Ag6ZnSn (#25) by r2SCAN → shear modulus 19 GPa, Young's modulus 53 GPa
Ta10Sb5As2Te (#6) by r2SCAN+rVV10 → shear modulus 68 GPa, Young's modulus 173 GPa
CaYSc2Se4 (P2/m) by r2SCAN → shear modulus 44.3 GPa, Young's modulus 111 GPa, Poisson's ratio ν 0.26, crystallographic density D_x 4.95 g/cm³, bulk modulus of elasticity 76.7 GPa, universal anisotropy index A^U 1.3
K2Ca4AuSnSb2 (I4/mmm) by r2SCAN+rVV10 → shear modulus 14 GPa, Young's modulus 36 GPa
Sc3RhPd2Sn3 (#189) by r2SCAN → shear modulus 56.0 GPa, Young's modulus 145 GPa, Poisson's ratio ν 0.30, crystallographic density D_x 7.79 g/cm³, bulk modulus of elasticity 117 GPa, universal anisotropy index A^U 0.27
alpha-BiB3O6 (C2) by r2SCAN → shear modulus 31.7 GPa, Young's modulus 79.0 GPa, Poisson's ratio ν 0.25, crystallographic density D_x 4.93 g/cm³, bulk modulus of elasticity 28.6 GPa, universal anisotropy index A^U 15 [experimental value: density 4.9 g/cm³, bulk modulus 38 GPa (high-pressure powder XRD)]
La3Rh3Zn (#63) by r2SCAN → shear modulus 11.9 GPa, Young's modulus 34.0 GPa, Poisson's ratio ν 0.43, crystallographic density D_x 8.34 g/cm³, bulk modulus of elasticity 84.9 GPa, universal anisotropy index A^U 3.6
Sr3Fe3N5 (#2) by r2SCAN → shear modulus 45.6 GPa, Young's modulus 119 GPa, Poisson's ratio ν 0.30, crystallographic density D_x 5.11 g/cm³, bulk modulus of elasticity 100 GPa, universal anisotropy index A^U 1.1
YCoAg (Cmcm) by r2SCAN → shear modulus 28.8 GPa, Young's modulus 76.4 GPa, Poisson's ratio ν 0.33, crystallographic density D_x 7.20 g/cm³, bulk modulus of elasticity 71.6 GPa, universal anisotropy index A^U 0.62
Li2MgTiO4 (Pmn21) by r2SCAN → shear modulus 39 GPa, Young's modulus 101 GPa
Y6MnSn2S14 (P3) by r2SCAN → shear modulus 31.1 GPa, Young's modulus 80.3 GPa, Poisson's ratio ν 0.29, crystallographic density D_x 4.17 g/cm³, bulk modulus of elasticity 64.2 GPa, universal anisotropy index A^U 0.19
Mg2ZnN2 (I4/mmm) by r2SCAN → shear modulus 63.4 GPa, Young's modulus 162 GPa, Poisson's ratio ν 0.28, crystallographic density D_x 3.97 g/cm³, bulk modulus of elasticity 118 GPa, universal anisotropy index A^U 2.3